{"compound": "C₁₅H₁₀BBrF₂N₂", "space_group": "P-1, triclinic", "method": "r2SCAN meta-GGA", "r2SCAN-calculated gap in the absence of spin-orbit effects [eV]": 1.78}
{"compound": "La3YO6", "space_group": "R-3", "system": "interstitial Y", "method": "r²SCAN with HSE06 band edges", "remark": "further charges may be stable", "(3+/2+) thermodynamic transition level above the valence band edge [eV]": 3.99, "(3+/2+) thermodynamic transition level below the conduction band edge [eV]": 1.40}
{"compound": "Pd₃Bi₂As", "space_group": "Cmc2₁, orthorhombic", "method": "r2SCAN meta-GGA", "unscreened free-carrier plasma energy ħω_p [eV]": 3.60, "minimum unscreened plasma energy over polarizations [eV]": 2.90, "lowest bulk plasmon energy [eV]": 16.65, "localised surface plasmon Q factor (−ε_1/ε_2) for 633 nm light": 0.34, "solar absorptance α_s (opaque) [%]": 34, "visible transmittance T_vis at a film thickness of 10 nm [%]": 19}
{"compound": "NbPdSi", "space_group": "Pnma, orthorhombic", "system": "neutral vacancy on the palladium sublattice (V_Pd), under palladium-rich conditions", "method": "r2SCAN meta-GGA", "ΔE_f [eV]": 2.00}
{"compound": "Y₇C₃OI₆", "space_group": "Pmma, orthorhombic", "method": "r²SCAN+rVV10", "mean atoms-in-molecules (AIM) charge on Y [e]": 1.84, "mean atoms-in-molecules (AIM) charge on C [e]": -2.35, "mean atoms-in-molecules (AIM) charge on O [e]": -1.45, "mean atoms-in-molecules (AIM) charge on I [e]": -0.73}
{"compound": "C₆H₄O₂NCl", "space_group": "P-1, triclinic", "method": "HSE06 hybrid DFT", "calculated smallest valence-to-conduction band separation at the same k-point [eV]": 4.22, "calculated band gap with SOC [eV]": 4.08}
{"compound": "Ga₃Al₂P₂Sb₃(0 1 0) slab", "space_group": "Cm, monoclinic", "system": "8.3 Å thick", "method": "r2SCAN meta-GGA", "surface formation energy [J m⁻²]": 0.66}
{"compound": "SrNiTeO₆", "space_group": "P312, trigonal", "method": "r²SCAN+U+SOC", "remark": "The holes are so heavy that they may hop rather than move in bands, which the calculation assumes", "relaxation-time-normalized electrical conductivity of the undoped crystal at 900 K [×10¹⁸ per Ω m s]": 7.8e-05}
{"compound": "MgS(100) [Fm-3m] with a BiInO₃(110) [Pna2₁] overlayer", "method": "r²SCAN+rVV10", "W_sep [J m⁻²]": 0.78, "shortest interatomic distance across the interface [Å]": 1.98, "interfacial dipole shift [eV]": -0.76}
{"compound": "Sr2Ag4In5", "space_group": "Immm", "method": "r2SCAN meta-GGA", "modulus of elasticity in shear [GPa]": 20.2, "Young's modulus [GPa]": 53.4, "Poisson's ratio": 0.32, "density [g cm⁻³]": 7.30, "inverse volume compressibility [GPa]": 49.6, "universal elastic anisotropy (A_U)": 1.0}
{"compound": "MgHf2Pt4Zn", "space_group": "R-3m", "system": "-1.2% uniaxial strain along [0001]", "method": "r2SCAN meta-GGA", "length of lattice vector a [Å]": 4.570, "unit cell dimension c [Å]": 21.99, "density [g cm⁻³]": 15.37, "average nearest-neighbor distance [Å]": 2.730, "shortest Mg–neighbor distance in the first coordination shell [Å]": 2.718, "maximum distance from Mg to its first-shell neighbors [Å]": 2.799}
{"compound": "GaB₂NAs₂", "space_group": "P3m1, trigonal", "method": "HISS", "volume [A^3/atom]": 12.8}
{"compound": "AgUSe₃", "space_group": "R-3, rhombohedral", "method": "HSE06 hybrid DFT", "calculated smallest valence-to-conduction band separation at the same k-point [eV]": 1.62}
{"compound": "Na₃SbO₃", "space_group": "I-43m, cubic", "method": "r2SCAN meta-GGA", "electronic dielectric constant": 3.23, "ionic contribution to the dielectric constant": 3.28, "RI": 1.80, "birefringence": 0.000, "sub-gap reflectivity R": 0.081, "clamped-ion polarisability [Å³ per formula unit]": 10.8}
{"compound": "YBiTe₃", "space_group": "R3m, rhombohedral", "system": "at 600 kelvin", "method": "r²SCAN+rVV10", "median mean free path of heat-carrying phonons [nm]": 17, "median heat-carrier speed [km/s]": 1.4, "median lifetime of the phonons responsible for heat conduction [ps]": 12}
{"compound": "Pd₆Ge₂Si", "space_group": "P-62m, hexagonal", "method": "MACE-MPA-0 (machine-learned potential)", "ΔE_f [eV per atom]": -0.61}
{"compound": "MgZn₂IrO₆", "space_group": "R3, rhombohedral", "method": "r²SCAN shifted to the HSE06 gap", "long-wavelength refractive index": 2.82, "electronic dielectric constant": 7.96, "index of refraction at 589 nm": 4.03, "static electronic birefringence": 0.168, "birefringence at 589 nm": 1.143, "lowest photon energy with direct absorption coefficient α_dir ≥ 1 μm⁻¹ [eV]": 1.73}
{"compound": "Ba4SrO4", "space_group": "I4mm", "method": "r2SCAN meta-GGA", "ΔE_f [eV per atom]": -2.41}
{"compound": "HgZnS₂", "space_group": "I-42d, tetragonal", "method": "r²SCAN50", "calculated band gap [eV]": 4.18}
{"compound": "BaAlGe₃", "space_group": "Fmm2, orthorhombic", "method": "r2SCAN meta-GGA", "imaginary part of the interband dielectric function at 3 eV": 21, "imaginary part of the interband dielectric function at 5 eV": 6.3}
{"compound": "Ag3Sb", "space_group": "Pmmn", "system": "+2.25% biaxial strain in the (010) plane", "experimental value": "unstrained Ag3Sb (Pmmn): volume 19.03 Å³/atom (diffraction)", "method": "r²SCAN+SOC", "volume [A^3/atom]": 19.9}
{"compound": "La₂MgSnN", "space_group": "P4/mmm, tetragonal", "method": "r2SCAN meta-GGA", "volume [A^3/atom]": 23.9}
{"compound": "Sc₃Mg₃In₂", "space_group": "Pm, monoclinic", "method": "r2SCAN meta-GGA", "second-order elastic constant C44 [GPa]": 45.1, "second-order elastic constant C55 [GPa]": 17.5, "second-order elastic constant C66 [GPa]": 23.4, "second-order elastic constant C15 [GPa]": 7.6, "second-order elastic constant C25 [GPa]": 9.0, "second-order elastic constant C35 [GPa]": -16.5}
{"compound": "Ag₂HgPbSTe₃", "space_group": "Cm, monoclinic", "method": "TM", "ΔE_f [eV per atom]": 0.01}
{"compound": "KLuPo2", "space_group": "P63/mmc", "method": "r²SCAN+rVV10 shifted to the HSE06 gap", "long-wavelength refractive index": 2.73, "electronic dielectric constant": 7.43, "index of refraction at 589 nm": 3.25, "static electronic birefringence": 0.192, "birefringence at 589 nm": 0.467, "lowest photon energy with direct absorption coefficient α_dir ≥ 1 μm⁻¹ [eV]": 2.30}
{"compound": "V₅Sb", "space_group": "Cmmm, orthorhombic", "method": "r2SCAN meta-GGA", "ΔE_f [eV per atom]": -0.10}
{"compound": "InGa₂Al₂", "space_group": "P4/mbm, tetragonal", "method": "r2SCAN meta-GGA", "calculated band gap [eV]": 0.00}
{"compound": "HfTi3Zn2", "space_group": "P4mm", "system": "on the lattice of HfTi3Cu2", "method": "r2SCAN meta-GGA", "c-axis resistivity scaling figure of merit (ρ_0λ) [10⁻¹⁶ Ω m²]": 14.31}
{"compound": "MnRh₄Ga₅", "space_group": "P4/mmm, tetragonal", "method": "r2SCAN meta-GGA", "manganese electric field gradient (V_zz) [×10²¹ V/m²]": 2.95, "EFG asymmetry (Mn)": 0.00, "Mn NQCC (absolute value) [MHz]": 23.5, "position of the highest-frequency peak in the manganese NQR spectrum [MHz]": 7.06}
{"compound": "MgAs₂", "space_group": "I4₁22, tetragonal", "system": "hole transport", "method": "HSE06+SOC", "Seebeck coefficient α for a doping density of 1e+18/cm³ at room temperature [μV K⁻¹]": 378, "Seebeck coefficient α for a doping density of 1e+19/cm³ at room temperature [μV K⁻¹]": 192, "Seebeck coefficient α for a doping density of 1e+20/cm³ at room temperature [μV K⁻¹]": 65, "Seebeck coefficient α for a doping density of 1e+21/cm³ at room temperature [μV K⁻¹]": 56}
{"compound": "NbWRh₆", "space_group": "P-6m2, hexagonal", "method": "r2SCAN meta-GGA", "imaginary part of the interband dielectric function at 0.5 eV": 49, "imaginary part of the interband dielectric function at 0.75 eV": 38, "imaginary part of the interband dielectric function at 1 eV": 29, "imaginary part of the interband dielectric function at 1.25 eV": 29, "imaginary part of the interband dielectric function at 1.5 eV": 33, "imaginary part of the interband dielectric function at 2 eV": 43}
{"compound": "Ti₄AlCO₂", "space_group": "P6₃/mmc, hexagonal", "method": "r2SCAN meta-GGA", "mean atoms-in-molecules (AIM) charge on Ti [e]": 1.44, "mean atoms-in-molecules (AIM) charge on Al [e]": -0.83, "mean atoms-in-molecules (AIM) charge on C [e]": -2.00, "mean atoms-in-molecules (AIM) charge on O [e]": -1.46}